monoclinic F5MgPu (#15) by r2SCAN+U -> enthalpy of formation -3.97 eV per atom
La2PtGa7 (P-4m2) by DFT (r2SCAN) -> enthalpy of formation -0.71 eV per atom
MnP-type GePt (#62) by DFT (PBE) -> enthalpy of formation -0.46 eV per atom; vs expt.: formation enthalpy -91 kJ/mol, or -0.47 eV per atom (by direct synthesis calorimetry)
monoclinic Al3H3Mn2O14Si3 (#11) by vdW-DF2 -> enthalpy of formation -2.52 eV per atom
tetragonal TiWZn (#129) by DFT (r2SCAN) -> enthalpy of formation -0.06 eV per atom
orthorhombic MgSr2Zn2 (#71) by DFT (r2SCAN) -> enthalpy of formation -0.17 eV per atom
trigonal Ba9K4Na14O18 (#164) by r2SCAN+rVV10 -> enthalpy of formation -1.92 eV per atom
cubic AuScZn2 (#225) by hybrid DFT (HSE06) (remark: doubtful: it includes the strain energy of another functional's geometry) -> enthalpy of formation -0.47 eV per atom
orthorhombic HfSi4WZr2 (#25) by optB88-vdW (remark: doubtful: it includes the strain energy of another functional's geometry) -> enthalpy of formation -0.26 eV per atom
tetragonal Ta2VW (#123) by optB88-vdW -> enthalpy of formation -0.03 eV per atom
rhombohedral ordered In0.5Al0.5As0.5Sb0.5 (#160) by DFT (LDA) (remark: doubtful: it includes the strain energy of another functional's geometry) -> enthalpy of formation -0.16 eV per atom
PuAl3 (Pm-3m) by OFR2 -> enthalpy of formation -0.43 eV per atom; vs expt.: PuAl3 (9-layer polytype, R-3m): formation enthalpy -180.7 kJ/mol (solution calorimetry)
rhombohedral Ag2AlLa4Zn (#166) by DFT (r2SCAN) -> enthalpy of formation -0.29 eV per atom
orthorhombic AgAlCu2 (#59) by DFT (r2SCAN) -> enthalpy of formation -0.08 eV per atom
ilmenite-type LiTaO3 (R-3) by r2SCAN+U -> enthalpy of formation -2.98 eV per atom; vs expt.: LiTaO3 (rhombohedral, R3c): formation enthalpy -1416 kJ/mol (powder, 298 K, oxide melt solution calorimetry with thermochemical cycle)
monoclinic ordered In0.25Ga0.25Al0.5Sb0.25As0.75 (#8) by MACE-MPA-0 (machine-learned potential) -> enthalpy of formation -0.08 eV per atom
orthorhombic CrGa3Mg2 (#63) by DFT (r2SCAN) -> enthalpy of formation -0.19 eV per atom
monoclinic MoO5Pa (#15) by DFT (r2SCAN) -> enthalpy of formation -2.93 eV per atom
tetragonal ordered In0.5Al0.5Se (#140) by r2SCAN+rVV10 -> enthalpy of formation -0.78 eV per atom
tetragonal ordered Mg0.5Zn0.5S (#122) by DFT (r2SCAN) -> enthalpy of formation -1.30 eV per atom
orthorhombic C3HfNbTi (#44) by DFT (r2SCAN) -> enthalpy of formation -0.91 eV per atom
CaTa2O6 (Pnma) by HSEsol -> enthalpy of formation -3.19 eV per atom
TiMoS2Te2 (P3m1) by DFT (LDA) (remark: doubtful: it includes the strain energy of another functional's geometry) -> enthalpy of formation -0.79 eV per atom
Ag3Mo3O9(AsO4) (R-3m) by hybrid DFT (HSE06) -> enthalpy of formation -1.38 eV per atom
YSb3Te6 (P21/m) by r2SCAN+rVV10 -> enthalpy of formation -0.48 eV per atom
rhombohedral ordered Sn0.4Si0.6 (#166) by r2SCAN+rVV10 -> enthalpy of formation 0.14 eV per atom
triclinic As3Ga4In2NSb2 (#1) by optB86b-vdW (remark: doubtful: it includes the strain energy of another functional's geometry) -> enthalpy of formation -0.14 eV per atom
tetragonal EuO6RaZr2 (#123) by DFT (r2SCAN) -> enthalpy of formation -3.50 eV per atom
cubic TaTc2Zr (#225) by DFT (r2SCAN) -> enthalpy of formation -0.49 eV per atom
Ca2RhSi (R3m) by r2SCAN+rVV10 -> enthalpy of formation -0.62 eV per atom
MgInSbSe (Pmn21) by r2SCAN+rVV10 -> enthalpy of formation -0.73 eV per atom
tetragonal La2NiPd (#123) by mBEEF -> enthalpy of formation -0.54 eV per atom